Ti3Au2C2 (space group R-3m) by r²SCAN, quasi-harmonic to first order, at constant pressure, with the electrons' part, if any → heat capacity at constant pressure at 300 K (r2SCAN) 144.9 J/(mol K)
LaMn4Si2 (space group Cmmm) by r²SCAN, quasi-harmonic to first order, at constant pressure, with the electrons' part, if any → heat capacity at constant pressure at 300 K (r2SCAN) 166.6 J/(mol K)
Fe4Co3 (space group R-3m) by r²SCAN, quasi-harmonic to first order, at constant pressure, with the electrons' part, if any → heat capacity at constant pressure at 300 K (r2SCAN) 161.7 J/(mol K)
Rb2Ba2Mg7Ga4F24 (space group P-3m1) by r²SCAN+rVV10, quasi-harmonic to first order, at constant pressure, with the electrons' part, if any → heat capacity at constant pressure at 300 K (r2SCAN) 858 J/(mol K)
LaMg2P2 (space group P-3m1) by r²SCAN, quasi-harmonic to first order, at constant pressure, with the electrons' part, if any → heat capacity at constant pressure at 300 K (r2SCAN) 115.5 J/(mol K)
L12 FeNi3 by r²SCAN, quasi-harmonic to first order, at constant pressure, with the electrons' part, if any → heat capacity at constant pressure at 300 K (r2SCAN) 94.4 J/(mol K)
HfTaCo4 (space group F-43m) by r²SCAN, quasi-harmonic to first order, at constant pressure, with the electrons' part, if any → heat capacity at constant pressure at 300 K (r2SCAN) 145.2 J/(mol K)
PtHfO4 (space group P2/m) by r²SCAN, quasi-harmonic to first order, at constant pressure, with the electrons' part, if any → heat capacity at constant pressure at 300 K (r2SCAN) 111.0 J/(mol K)
TaPd2 (space group Immm) by r²SCAN, quasi-harmonic to first order, at constant pressure, with the electrons' part, if any → heat capacity at constant pressure at 300 K (r2SCAN) 74.7 J/(mol K)
HfTa3Ga2 (space group Fmm2) by r²SCAN, quasi-harmonic to first order, at constant pressure, with the electrons' part, if any → heat capacity at constant pressure at 300 K (r2SCAN) 145.2 J/(mol K)
GaSb by r²SCAN+rVV10, quasi-harmonic to first order, at constant pressure, with the electrons' part, if any → heat capacity at constant pressure at 300 K (r2SCAN) 47.6 J/(mol K); vs experiment: heat capacity 11.6 cal/(mol K) (298 K, calorimetry)
RbKLiFeF6 (space group F-43m) by r²SCAN, quasi-harmonic to first order, at constant pressure, with the electrons' part, if any → heat capacity at constant pressure at 300 K (r2SCAN) 234 J/(mol K)
MnAg4 (space group I4/m) by r²SCAN, quasi-harmonic to first order, at constant pressure, with the electrons' part, if any → heat capacity at constant pressure at 300 K (r2SCAN) 127.5 J/(mol K)
epsilon1-Cu3Ge by r²SCAN, quasi-harmonic to first order, at constant pressure, with the electrons' part, if any → heat capacity at constant pressure at 300 K (r2SCAN) 100.4 J/(mol K)
Sc6Ni16Ge7 (space group Fm-3m) by r²SCAN, quasi-harmonic to first order, at constant pressure, with the electrons' part, if any → heat capacity at constant pressure at 300 K (r2SCAN) 699 J/(mol K)
monoclinic Cu6Sn5 by r²SCAN, quasi-harmonic to first order, at constant pressure, with the electrons' part, if any → heat capacity at constant pressure at 300 K (r2SCAN) 277 J/(mol K); vs experiment: heat capacity 278.9 J/(mol K) (polycrystal, 295 K, differential scanning calorimetry)
Pb2Y2O7 (space group Fd-3m) by r²SCAN, quasi-harmonic to first order, at constant pressure, with the electrons' part, if any → heat capacity at constant pressure at 300 K (r2SCAN) 229 J/(mol K)
MgHf3N4 (space group Pm-3m) by r²SCAN, quasi-harmonic to first order, at constant pressure, with the electrons' part, if any → heat capacity at constant pressure at 300 K (r2SCAN) 157.6 J/(mol K)
C14 FeBe2 (space group P63/mmc) by r²SCAN, quasi-harmonic to first order, at constant pressure, with the electrons' part, if any → heat capacity at constant pressure at 300 K (r2SCAN) 53.1 J/(mol K)
Zr2Co2Ga (space group Immm) by r²SCAN, quasi-harmonic to first order, at constant pressure, with the electrons' part, if any → heat capacity at constant pressure at 300 K (r2SCAN) 122.0 J/(mol K)
FeCo7 (space group Fm-3m) by r²SCAN, quasi-harmonic to first order, at constant pressure, with the electrons' part, if any → heat capacity at constant pressure at 300 K (r2SCAN) 188.8 J/(mol K)
Ta4Ag3Al4C2 (space group P-3m1) by r²SCAN, quasi-harmonic to first order, at constant pressure, with the electrons' part, if any → heat capacity at constant pressure at 300 K (r2SCAN) 287 J/(mol K)
V3Te4 (space group C2/m) by r²SCAN, quasi-harmonic to first order, at constant pressure, with the electrons' part, if any → heat capacity at constant pressure at 300 K (r2SCAN) 175.0 J/(mol K); vs experiment: heat capacity 181 J/(mol K) (298.15 K, calorimetry)
antiperovskite La3InO by r²SCAN+rVV10, quasi-harmonic to first order, at constant pressure, with the electrons' part, if any → heat capacity at constant pressure at 300 K (r2SCAN) 122.0 J/(mol K)